DFT results

[PBEsol+DMFT] cubic FeOsRhGe in No. 216: maximum long-time d-shell magnetic moment in the paramagnetic phase = 2.738 μ_B, largest instantaneous d-shell magnetic moment = 2.906 μ_B
[r2SCAN] orthorhombic ScHf3N in No. 31, Hf 4f core level, reference: hafnium, in space group 194: BE relative to EF = 13.95 eV, XPS chemical shift = -0.25 eV, core-level shift excluding final-state screening = -0.33 eV, screening contribution to ΔEB = 0.08 eV
[r2SCAN] monoclinic Hg3PI3 in No. 6, on the lattice of Hg3AsI3: theoretical Eg^dir = 0.867 eV
[HSE06+D3(BJ)] monoclinic GeBiTe2Se in No. 5: V/N = 29.9 Å³/atom
[r2SCAN+U] triclinic RbCoF4 in No. 2: paramagnetic Curie temperature θp = -2.2 K
[r2SCAN+rVV10] rhombohedral Cs4U3PuS8 in No. 166: Cs 5p orbital occupancy per atom = 5.9, Cs 5p-band center vs. EF (occupied states) = -10.28 eV, U 6d orbital occupancy per atom = 2.1, U 5f orbital occupancy per atom = 3.1, U 5f-band center vs. EF (occupied states) = -0.61 eV, Pu 6d orbital occupancy per atom = 1.9
[DD-RSH-CAM] BeSiP2 in I-42d: theoretical lowest direct band-to-band transition energy minus band gap in DD-RSH-CAM = 0.00 eV
[r2SCAN+rVV10] V (100) [Im-3m] grown on In4Se3 (010) [Pnnm]: shortest interatomic distance across the interface = 2.42 angstrom, interface dipole barrier = -0.26 eV
[HSE06] cotunnite (PbCl2) in Pnma, at 2 GPa: theoretical Eg^dir = 5.055 eV; vs measured: PbCl2 (Pnma): band gap = 4.86 eV (probably a direct gap, at an unstated temperature, from optical spectra, on microcrystals embedded in NaCl)
[r2SCAN] Sc2VRu5B2 in P4/mbm: real part of the dielectric function at 633 nm = 13, ε″(633 nm) = 30
[r2SCAN] rhombohedral V3Cr3Ga2 in No. 155, (10-11) facet, terminated by half a plane of V over VCrGa: μ_loc (topmost V atoms) = 2.18 μ_B, μ_loc (topmost Cr atoms) = 2.88 μ_B
[r2SCAN] orthorhombic LaPd5Ga2 in No. 71: Ga quadrupolar coupling constant CQ (absolute value) = 20.2 MHz, highest-frequency Ga NQR line = 10.5 MHz
[r2SCAN+rVV10] Co2AlSi2 (0001) [P-3m1] grown on Ni (111) [Fm-3m]: W_sep = 3.90 J m-2, shortest interatomic distance across the interface = 2.14 angstrom, V_CPD = -0.0660 eV
[r2SCAN+U] Sr6InCr(BO3)6 in R-3: average phonon frequency of the Sr atoms = 139 cm^-1, average phonon frequency of the In atoms = 170 cm^-1, average phonon frequency of the Cr atoms = 326 cm^-1, average phonon frequency of the B atoms = 898 cm^-1, average phonon frequency of the O atoms = 478 cm^-1
[rVV10] triclinic C17H22B10 in No. 2, at 1.5 GPa (remark: doubtful): harmonic average of the effective mass of holes over crystal directions = 3.046 m₀
[EAM (force field)] tetragonal FePt6Ni in No. 123: V/N = 13.9 Å³/atom
[r2SCAN] cubic Cs2Sr2(CO3)3 in No. 199: Bader volume averaged over Cs sites = 32.9 Å^3, Bader volume averaged over Sr sites = 17.5 Å^3, Bader volume averaged over C sites = 2.9 Å^3, Bader volume averaged over O sites = 16.1 Å^3
[AM05] Ti5NbC3N3 in P3m1: density of states within about 0.4 eV of the Fermi energy = 0.333 states/eV per atom
[r2SCAN+U] double perovskite La2CoMnO6 in No. 14: second-order elastic constant C44 = 81.8 GPa, second-order elastic constant C55 = 83.6 GPa, second-order elastic constant C66 = 76.9 GPa, second-order elastic constant C15 = 3.8 GPa, second-order elastic constant C25 = -2.6 GPa, second-order elastic constant C35 = 2.0 GPa
[r2SCAN] tetragonal Zr2RuPdSb2 in No. 122, at 300 K: median MFP of heat-carrying phonons = 55 nm, median group velocity of heat-carrying phonons = 2.6 km s⁻¹, median lifetime of the phonons responsible for heat conduction = 18 ps
[r2SCAN] orthorhombic CaBi2O4 in No. 74: hole effective mass along the a axis = 1.1 m₀, mh* along b = 1.8 m₀, mh* along c = 6.5 m₀
[r2SCAN+rVV10] KNbO3 (010) [Amm2] grown on Pb2O3 (100) [P2_1/c]: W_sep = 0.64 J m-2, shortest interatomic distance across the interface = 2.66 angstrom, interface dipole barrier = -0.07 eV
[r2SCAN] TiNbIrPt in Pmmm: plasma frequency = 6.57 eV, r.m.s. Fermi speed = 5.32 ×10⁵ m/s, ρλ = 6.63 ×10⁻¹⁶ Ω m², lowest plasma frequency ωp = 6.13 eV, maximum plasma energy ħω_p = 7.05 eV, ρλ along the most favorable axis = 6.26 ×10⁻¹⁶ Ω m²
[r2SCAN] tetragonal Ba2Au4Zn3Al in No. 115: Al quadrupolar coupling constant CQ (absolute value) = 0.392 MHz, highest-frequency Al NQR line = 0.118 MHz